{"compound": "PbTiO3", "space_group": "R3m", "experiment": "PbTiO3 (P4mm): volume 12.62 Å³/atom (298 K, diffraction)", "method": "r²SCAN+rVV10", "cell volume per atom [A^3/atom]": 12.4}
{"compound": "CaNiOsSi₂", "space_group": "I-4m2", "method": "r²SCAN+rVV10", "cell volume per atom [A^3/atom]": 15.9}
{"compound": "CaZrMoO₆", "space_group": "P2₁2₁2", "method": "GGA-PBE", "cell volume per atom [A^3/atom]": 13.4}
{"compound": "LiLuZnP₂", "space_group": "P3m1", "method": "r²SCAN", "cell volume per atom [A^3/atom]": 17.7}
{"compound": "MnCr₃N₄", "space_group": "P-6m2", "method": "GGA-PBE", "cell volume per atom [A^3/atom]": 8.0}
{"compound": "wurtzite ZnO", "space_group": "P63mc", "experiment": "volume 11.80 Å³/atom (diffraction)", "method": "rigid-ion Morse (force field)", "cell volume per atom [A^3/atom]": 11.6}
{"compound": "NiP₈", "space_group": "C2/m", "method": "r²SCAN+rVV10", "cell volume per atom [A^3/atom]": 17.7}
{"compound": "AlBN₂", "space_group": "R3m", "method": "GGA-PBEsol", "cell volume per atom [A^3/atom]": 8.2}